Simulation summary

According to r²SCAN+rVV10, C2H7N4SBr [P-1] has an isochoric molar heat capacity at 50 K of 51 J/(mol K), an isochoric molar heat capacity at 100 K of 82 J/(mol K), an isochoric molar heat capacity at 200 K of 129 J/(mol K), an isochoric molar heat capacity at 298 K of 166 J/(mol K), an isochoric molar heat capacity at 600 K of 242 J/(mol K) and an isochoric molar heat capacity at 1000 K of 291 J/(mol K).
At the r²SCAN+U+rVV10 level, CsFeI3 [C2/c] shows an isochoric molar heat capacity at 50 K of 84.5 J/(mol K), an isochoric molar heat capacity at 100 K of 110.5 J/(mol K), an isochoric molar heat capacity at 200 K of 121.0 J/(mol K), an isochoric molar heat capacity at 298 K of 123.0 J/(mol K), an isochoric molar heat capacity at 600 K of 124.5 J/(mol K) and an isochoric molar heat capacity at 1000 K of 124.5 J/(mol K).
At the r²SCAN+rVV10 level, ordered Cd0.5Zn0.5SnAs2 [I-4] shows an isochoric molar heat capacity at 50 K of 36.0 J/(mol K), an isochoric molar heat capacity at 100 K of 67.2 J/(mol K), an isochoric molar heat capacity at 200 K of 89.2 J/(mol K), an isochoric molar heat capacity at 298 K of 94.8 J/(mol K), an isochoric molar heat capacity at 600 K of 98.4 J/(mol K) and an isochoric molar heat capacity at 1000 K of 99.2 J/(mol K).
According to DFT-r2SCAN, Ag2TiSiO5 [P4/nmm] has an isochoric molar heat capacity at 50 K of 51.3 J/(mol K), an isochoric molar heat capacity at 100 K of 89.1 J/(mol K), an isochoric molar heat capacity at 200 K of 138.6 J/(mol K), an isochoric molar heat capacity at 298 K of 167.4 J/(mol K), an isochoric molar heat capacity at 600 K of 204.3 J/(mol K) and an isochoric molar heat capacity at 1000 K of 216.9 J/(mol K).
According to r²SCAN+rVV10, LaAgGeTe3 [P2_1/m] has an isochoric molar heat capacity at 50 K of 84.6 J/(mol K), an isochoric molar heat capacity at 100 K of 127.2 J/(mol K), an isochoric molar heat capacity at 200 K of 143.4 J/(mol K), an isochoric molar heat capacity at 298 K of 147.0 J/(mol K), an isochoric molar heat capacity at 600 K of 148.8 J/(mol K) and an isochoric molar heat capacity at 1000 K of 149.4 J/(mol K).
At the DFT-r2SCAN level, Na2CoS2 [Ibam] shows an isochoric molar heat capacity at 50 K of 34.0 J/(mol K), an isochoric molar heat capacity at 100 K of 75.5 J/(mol K), an isochoric molar heat capacity at 200 K of 107.0 J/(mol K), an isochoric molar heat capacity at 298 K of 116.0 J/(mol K), an isochoric molar heat capacity at 600 K of 122.5 J/(mol K) and an isochoric molar heat capacity at 1000 K of 124.0 J/(mol K).
According to r²SCAN+rVV10, 2H-moly disulfide (MoS2) [P6_3/mmc] has an isochoric molar heat capacity at 50 K of 7.2 J/(mol K), an isochoric molar heat capacity at 100 K of 24.0 J/(mol K), an isochoric molar heat capacity at 200 K of 51.3 J/(mol K), an isochoric molar heat capacity at 298 K of 62.4 J/(mol K), an isochoric molar heat capacity at 600 K of 71.4 J/(mol K) and an isochoric molar heat capacity at 1000 K of 73.5 J/(mol K). In the lab, MoS2 (P63/mmc) shows a heat capacity of 15.19 cal/(mol K) (hexagonal).
At the r²SCAN+rVV10 level, AgInSiSe4 [I-4] shows an isochoric molar heat capacity at 50 K of 67.2 J/(mol K), an isochoric molar heat capacity at 100 K of 115.5 J/(mol K), an isochoric molar heat capacity at 200 K of 150.5 J/(mol K), an isochoric molar heat capacity at 298 K of 162.4 J/(mol K), an isochoric molar heat capacity at 600 K of 171.5 J/(mol K) and an isochoric molar heat capacity at 1000 K of 173.6 J/(mol K).
According to r²SCAN+U, NiCrO4 [Cmcm] has an isochoric molar heat capacity at 50 K of 12.0 J/(mol K), an isochoric molar heat capacity at 100 K of 42.6 J/(mol K), an isochoric molar heat capacity at 200 K of 85.2 J/(mol K), an isochoric molar heat capacity at 298 K of 106.8 J/(mol K), an isochoric molar heat capacity at 600 K of 134.4 J/(mol K) and an isochoric molar heat capacity at 1000 K of 143.4 J/(mol K).
At the DFT-r2SCAN level, CaAlSiO4F [C2/c] shows an isochoric molar heat capacity at 50 K of 10.4 J/(mol K), an isochoric molar heat capacity at 100 K of 40.8 J/(mol K), an isochoric molar heat capacity at 200 K of 99.2 J/(mol K), an isochoric molar heat capacity at 298 K of 134.4 J/(mol K), an isochoric molar heat capacity at 600 K of 176.8 J/(mol K) and an isochoric molar heat capacity at 1000 K of 190.4 J/(mol K). Experiment gives it a heat capacity of 137.4 J/(mol K) (powder, 300 K, DSC).
According to DFT-r2SCAN, Zr2Pt2InSb [I-42d] has an isochoric molar heat capacity at 50 K of 47.4 J/(mol K), an isochoric molar heat capacity at 100 K of 103.2 J/(mol K), an isochoric molar heat capacity at 200 K of 135.6 J/(mol K), an isochoric molar heat capacity at 298 K of 142.8 J/(mol K), an isochoric molar heat capacity at 600 K of 148.2 J/(mol K) and an isochoric molar heat capacity at 1000 K of 148.8 J/(mol K).
At the DFT-r2SCAN level, Nd2Cu(SO4)2(TeO3)2 [P-1] shows an isochoric molar heat capacity at 50 K of 80 J/(mol K), an isochoric molar heat capacity at 100 K of 183 J/(mol K), an isochoric molar heat capacity at 200 K of 302 J/(mol K), an isochoric molar heat capacity at 298 K of 372 J/(mol K), an isochoric molar heat capacity at 600 K of 466 J/(mol K) and an isochoric molar heat capacity at 1000 K of 500 J/(mol K).
At the DFT-r2SCAN level, bütschliite K2Ca(CO3)2 shows an isochoric molar heat capacity at 50 K of 46 J/(mol K), an isochoric molar heat capacity at 100 K of 108 J/(mol K), an isochoric molar heat capacity at 200 K of 160 J/(mol K), an isochoric molar heat capacity at 298 K of 186 J/(mol K), an isochoric molar heat capacity at 600 K of 233 J/(mol K) and an isochoric molar heat capacity at 1000 K of 256 J/(mol K).
At the DFT-r2SCAN level, ordered Mg2Ge0.5Si0.5 [R-3m] shows an isochoric molar heat capacity at 50 K of 11.1 J/(mol K), an isochoric molar heat capacity at 100 K of 37.2 J/(mol K), an isochoric molar heat capacity at 200 K of 60.9 J/(mol K), an isochoric molar heat capacity at 298 K of 68.1 J/(mol K), an isochoric molar heat capacity at 600 K of 73.2 J/(mol K) and an isochoric molar heat capacity at 1000 K of 74.1 J/(mol K).
According to DFT-r2SCAN, BaAg2VSeS3 [P1] has an isochoric molar heat capacity at 50 K of 86.4 J/(mol K), an isochoric molar heat capacity at 100 K of 136.0 J/(mol K), an isochoric molar heat capacity at 200 K of 174.4 J/(mol K), an isochoric molar heat capacity at 298 K of 186.4 J/(mol K), an isochoric molar heat capacity at 600 K of 196.0 J/(mol K) and an isochoric molar heat capacity at 1000 K of 198.4 J/(mol K).
At the r²SCAN+rVV10 level, BaAg2ZrS4 [I222] shows an isochoric molar heat capacity at 50 K of 82.4 J/(mol K), an isochoric molar heat capacity at 100 K of 131.2 J/(mol K), an isochoric molar heat capacity at 200 K of 172.0 J/(mol K), an isochoric molar heat capacity at 298 K of 185.6 J/(mol K), an isochoric molar heat capacity at 600 K of 196.0 J/(mol K) and an isochoric molar heat capacity at 1000 K of 198.4 J/(mol K).
At the r²SCAN+U level, CuCo2(AsO4)2 [P-1] shows an isochoric molar heat capacity at 50 K of 39 J/(mol K), an isochoric molar heat capacity at 100 K of 105 J/(mol K), an isochoric molar heat capacity at 200 K of 190 J/(mol K), an isochoric molar heat capacity at 298 K of 238 J/(mol K), an isochoric molar heat capacity at 600 K of 295 J/(mol K) and an isochoric molar heat capacity at 1000 K of 313 J/(mol K).
At the r²SCAN+rVV10 level, ordered Mg0.25Hg0.25Zn0.5Se [I-42m] shows an isochoric molar heat capacity at 50 K of 18.4 J/(mol K), an isochoric molar heat capacity at 100 K of 33.6 J/(mol K), an isochoric molar heat capacity at 200 K of 44.2 J/(mol K), an isochoric molar heat capacity at 298 K of 47.2 J/(mol K), an isochoric molar heat capacity at 600 K of 49.2 J/(mol K) and an isochoric molar heat capacity at 1000 K of 49.6 J/(mol K).
According to r²SCAN+rVV10, As2Se2S [C2/m] has an isochoric molar heat capacity at 50 K of 44.5 J/(mol K), an isochoric molar heat capacity at 100 K of 83.5 J/(mol K), an isochoric molar heat capacity at 200 K of 110.5 J/(mol K), an isochoric molar heat capacity at 298 K of 118.0 J/(mol K), an isochoric molar heat capacity at 600 K of 123.0 J/(mol K) and an isochoric molar heat capacity at 1000 K of 124.0 J/(mol K).
At the DFT-r2SCAN level, CsAcMo2O8 [P-3m1] shows an isochoric molar heat capacity at 50 K of 94 J/(mol K), an isochoric molar heat capacity at 100 K of 148 J/(mol K), an isochoric molar heat capacity at 200 K of 204 J/(mol K), an isochoric molar heat capacity at 298 K of 234 J/(mol K), an isochoric molar heat capacity at 600 K of 275 J/(mol K) and an isochoric molar heat capacity at 1000 K of 289 J/(mol K).
According to DFT-r2SCAN, Ag3PtF7 [Cm] has an isochoric molar heat capacity at 50 K of 91 J/(mol K), an isochoric molar heat capacity at 100 K of 152 J/(mol K), an isochoric molar heat capacity at 200 K of 213 J/(mol K), an isochoric molar heat capacity at 298 K of 240 J/(mol K), an isochoric molar heat capacity at 600 K of 264 J/(mol K) and an isochoric molar heat capacity at 1000 K of 271 J/(mol K).
At the DFT-r2SCAN level, CuGa3As2Se2 [P-4m2] shows an isochoric molar heat capacity at 50 K of 60.0 J/(mol K), an isochoric molar heat capacity at 100 K of 124.8 J/(mol K), an isochoric molar heat capacity at 200 K of 173.6 J/(mol K), an isochoric molar heat capacity at 298 K of 187.2 J/(mol K), an isochoric molar heat capacity at 600 K of 196.0 J/(mol K) and an isochoric molar heat capacity at 1000 K of 198.4 J/(mol K).
At the DFT-r2SCAN level, Nb10Ga6C [P-31m] shows an isochoric molar heat capacity at 50 K of 85 J/(mol K), an isochoric molar heat capacity at 100 K of 233 J/(mol K), an isochoric molar heat capacity at 200 K of 350 J/(mol K), an isochoric molar heat capacity at 298 K of 386 J/(mol K), an isochoric molar heat capacity at 600 K of 413 J/(mol K) and an isochoric molar heat capacity at 1000 K of 420 J/(mol K).
According to DFT-r2SCAN, CoCN2 (cobalt cyanamide) [P6_3/mmc] has an isochoric molar heat capacity at 50 K of 7.6 J/(mol K), an isochoric molar heat capacity at 100 K of 27.6 J/(mol K), an isochoric molar heat capacity at 200 K of 54.0 J/(mol K), an isochoric molar heat capacity at 298 K of 66.8 J/(mol K), an isochoric molar heat capacity at 600 K of 83.6 J/(mol K) and an isochoric molar heat capacity at 1000 K of 91.6 J/(mol K).